First-principles data

According to r²SCAN, AlCu (space group Pmma, no. 51) has a mean linear thermal expansion coefficient at 300 K of 14.85 10⁻⁶/K, a mean Grüneisen parameter at 300 K of 2.000, a heat capacity at constant pressure at 300 K of 46.86 J/(mol K) and an entropy at 298.15 K of 56.50 J/(mol K). Experimentally, AlCu (C2/m) has a linear thermal expansion coefficient of 11.9 10⁻⁶/K and a heat capacity of 48.2 J/(mol K) (298 K). According to PET-OMAD-S (machine-learned potential), ordered Al$_{0.5}$Ga$_{1.5}$O$_3$ (space group Cm, no. 8) has a mean linear thermal expansion coefficient at 300 K of 6.759 10⁻⁶/K, a mean Grüneisen parameter at 300 K of 1.176, a heat capacity at constant pressure at 300 K of 91.25 J/(mol K) and an entropy at 298.15 K of 83.20 J/(mol K). At the PET-OMAD-S (machine-learned potential) level, B1 HLi (remark: doubtful) shows a mean linear thermal expansion coefficient at 300 K of 10.61 10⁻⁶/K, a mean Grüneisen parameter at 300 K of 0.426, a heat capacity at constant pressure at 300 K of 27.56 J/(mol K) and an entropy at 298.15 K of 18.376 J/(mol K). When it is measured, the linear thermal expansion coefficient is 34.8 10⁻⁶/K (298 K), the heat capacity is 27.9 J/(mol K) (298.15 K) and the standard entropy is 20 J/(mol K) (298.15 K, evaluated compilation). At the r²SCAN level, TiVC2 (space group P4/mmm) shows a mean linear thermal expansion coefficient at 300 K of 7.093 10⁻⁶/K, a mean Grüneisen parameter at 300 K of 1.997, a heat capacity at constant pressure at 300 K of 71.20 J/(mol K) and an entropy at 298.15 K of 55.44 J/(mol K). According to r²SCAN, CuSe$_2$Tl (space group P$\bar{4}$m2, no. 115) has a mean linear thermal expansion coefficient at 300 K of 9.252 10⁻⁶/K, a mean Grüneisen parameter at 300 K of 0.987, a heat capacity at constant pressure at 300 K of 97.28 J/(mol K) and an entropy at 298.15 K of 172.60 J/(mol K). Experiment gives CuSe2Tl (I-42d) a standard entropy of 176.1 J/(mol K) (298 K, EMF). According to PBEsol, AlPdSn (space group F$\bar{4}$3m, no. 216) has a mean linear thermal expansion coefficient at 300 K of 11.76 10⁻⁶/K, a mean Grüneisen parameter at 300 K of 1.812, a heat capacity at constant pressure at 300 K of 72.75 J/(mol K) and an entropy at 298.15 K of 103.74 J/(mol K). According to r²SCAN, Nb$_3$Rh (space group Pm$\bar{3}$n, no. 223) has a mean linear thermal expansion coefficient at 300 K of 5.627 10⁻⁶/K, a mean Grüneisen parameter at 300 K of 1.541, a heat capacity at constant pressure at 300 K of 97.28 J/(mol K) and an entropy at 298.15 K of 132.40 J/(mol K). According to PET-OMAD-S (machine-learned potential), B1 CsF has a mean linear thermal expansion coefficient at 300 K of 36.78 10⁻⁶/K, a mean Grüneisen parameter at 300 K of 1.816, a heat capacity at constant pressure at 300 K of 51.56 J/(mol K) and an entropy at 298.15 K of 94.02 J/(mol K). Measurements on it find a linear thermal expansion coefficient of 33.6 10⁻⁶/K (NaCl structure, 250 K), a Grüneisen parameter of 1.49 (298.15 K, thermodynamic), a heat capacity of 50.7 J/(mol K) (298 K) and a standard entropy of 21.1 cal/(mol K) (298 K). At the PET-OMAD-S (machine-learned potential) level, rock-salt PSn (space group Fm$\bar{3}$m, no. 225) shows a mean linear thermal expansion coefficient at 300 K of 16.18 10⁻⁶/K, a mean Grüneisen parameter at 300 K of 2.013, a heat capacity at constant pressure at 300 K of 48.80 J/(mol K) and an entropy at 298.15 K of 70.88 J/(mol K). According to PBEsol, ilmenite-type MgGeO3 (space group R-3) has a mean linear thermal expansion coefficient at 300 K of 7.490 10⁻⁶/K, a thermal expansion coefficient across the c axis at 300 K of 6.679 10⁻⁶/K, a thermal expansion coefficient along the c axis at 300 K of 9.113 10⁻⁶/K, a mean Grüneisen parameter at 300 K of 1.300, a heat capacity at constant pressure at 300 K of 90.30 J/(mol K) and an entropy at 298.15 K of 71.20 J/(mol K). In experiments on it, the linear thermal expansion coefficient is 7.77 10⁻⁶/K (333 K, X-ray powder diffraction) and the linear thermal expansion coefficient is 6.84 10⁻⁶/K (in the basal plane, 315 K, X-ray powder diffraction). In experiments on MgGeO3 (phase not stated), the standard entropy is 70.5 J/(mol K) (298 K). According to r²SCAN, chalcopyrite AgGaSe$_2$ (space group I$\bar{4}$2d, no. 122) has a mean linear thermal expansion coefficient at 300 K of 6.697 10⁻⁶/K, a mean Grüneisen parameter at 300 K of 0.729, a heat capacity at constant pressure at 300 K of 95.64 J/(mol K) and an entropy at 298.15 K of 164.04 J/(mol K). Experimentally, it has a linear thermal expansion coefficient of 6.5 10⁻⁶/K (chalcopyrite, 301 K, average over axes, X-ray powder diffraction) and a standard entropy of 159.6 J/(mol K) (298 K, EMF). At the PBEsol level, cubic GeMg$_2$ shows a mean linear thermal expansion coefficient at 300 K of 15.31 10⁻⁶/K, a mean Grüneisen parameter at 300 K of 1.371, a heat capacity at constant pressure at 300 K of 70.65 J/(mol K) and an entropy at 298.15 K of 89.01 J/(mol K). As measured, it has a linear thermal expansion coefficient of 15 10⁻⁶/K (300 K), a Grüneisen parameter of 1.46 (polycrystal, 295 K, macroscopic value from thermal expansion and calorimetry), a heat capacity of 69.62 J/(mol K) (300 K) and a standard entropy of 20.67 cal/(mol K) (298 K). At the r²SCAN level, Mn3Fe (space group Pm-3m) shows a mean linear thermal expansion coefficient at 300 K of 9.020 10⁻⁶/K, a mean Grüneisen parameter at 300 K of 2.178, a heat capacity at constant pressure at 300 K of 97.72 J/(mol K) and an entropy at 298.15 K of 113.68 J/(mol K). According to PET-OMAD-S (machine-learned potential), ordered Hf$_{0.25}$Zr$_{0.75}$C (space group Pm$\bar{3}$m, no. 221) has a mean linear thermal expansion coefficient at 300 K of 4.615 10⁻⁶/K, a mean Grüneisen parameter at 300 K of 1.246, a heat capacity at constant pressure at 300 K of 38.32 J/(mol K) and an entropy at 298.15 K of 36.26 J/(mol K). At the PET-OMAD-S (machine-learned potential) level, InLaNY$_2$ (space group P4/mmm, no. 123) shows a mean linear thermal expansion coefficient at 300 K of 9.269 10⁻⁶/K, a mean Grüneisen parameter at 300 K of 1.311, a heat capacity at constant pressure at 300 K of 118.45 J/(mol K) and an entropy at 298.15 K of 188.05 J/(mol K). According to PBEsol, β-AlGaO$_3$ has a mean linear thermal expansion coefficient at 300 K of 4.933 10⁻⁶/K, a mean Grüneisen parameter at 300 K of 0.926, a heat capacity at constant pressure at 300 K of 87.60 J/(mol K) and an entropy at 298.15 K of 75.50 J/(mol K). According to PET-OMAD-S (machine-learned potential), CsCl-type RuSc has a mean linear thermal expansion coefficient at 300 K of 8.946 10⁻⁶/K, a mean Grüneisen parameter at 300 K of 1.545, a heat capacity at constant pressure at 300 K of 47.28 J/(mol K) and an entropy at 298.15 K of 62.32 J/(mol K). According to PET-OMAD-S (machine-learned potential), AlC$_2$Sc$_6$Sn (space group Fm$\bar{3}$m, no. 225) has a mean linear thermal expansion coefficient at 300 K of 7.494 10⁻⁶/K, a mean Grüneisen parameter at 300 K of 1.140, a heat capacity at constant pressure at 300 K of 215.5 J/(mol K) and an entropy at 298.15 K of 240.9 J/(mol K). At the PBEsol level, Ca3Mg (space group P63/mmc) shows a mean linear thermal expansion coefficient at 300 K of 22.37 10⁻⁶/K, a mean Grüneisen parameter at 300 K of 1.186, a heat capacity at constant pressure at 300 K of 102.44 J/(mol K) and an entropy at 298.15 K of 164.36 J/(mol K). At the r²SCAN level, Al$_8$FeRu$_3$ (space group Immm, no. 71) shows a mean linear thermal expansion coefficient at 300 K of 7.848 10⁻⁶/K, a mean Grüneisen parameter at 300 K of 1.600, a heat capacity at constant pressure at 300 K of 259.0 J/(mol K) and an entropy at 298.15 K of 253.1 J/(mol K). At the PBEsol level, MgZrN2 (space group R-3m) shows a mean linear thermal expansion coefficient at 300 K of 9.036 10⁻⁶/K, a mean Grüneisen parameter at 300 K of 1.807, a heat capacity at constant pressure at 300 K of 77.56 J/(mol K) and an entropy at 298.15 K of 66.72 J/(mol K). According to r²SCAN, ordered Sn$_{0.5}$Si$_{0.5}$O$_2$ (space group C222$_1$, no. 20) has a mean linear thermal expansion coefficient at 300 K of 20.47 10⁻⁶/K, a mean Grüneisen parameter at 300 K of 0.388, a heat capacity at constant pressure at 300 K of 50.79 J/(mol K) and an entropy at 298.15 K of 59.46 J/(mol K). At the r²SCAN level, delta-NTi shows a mean linear thermal expansion coefficient at 300 K of 6.954 10⁻⁶/K, a mean Grüneisen parameter at 300 K of 1.889, a heat capacity at constant pressure at 300 K of 37.80 J/(mol K) and an entropy at 298.15 K of 30.78 J/(mol K). In the lab, NTi (Fm-3m) shows a linear thermal expansion coefficient of 9.4 10⁻⁶/K (mean), a heat capacity of 8.86 cal/(mol K) (298.15 K, low-temperature calorimetry) and a standard entropy of 30.3 J/(mol K) (cubic, 298 K). According to PBEsol, ordered Sr$_{0.5}$Ca$_{1.5}$NBr (space group Pm, no. 6) has a mean linear thermal expansion coefficient at 300 K of 16.47 10⁻⁶/K, a mean Grüneisen parameter at 300 K of 1.564, a heat capacity at constant pressure at 300 K of 93.04 J/(mol K) and an entropy at 298.15 K of 122.44 J/(mol K).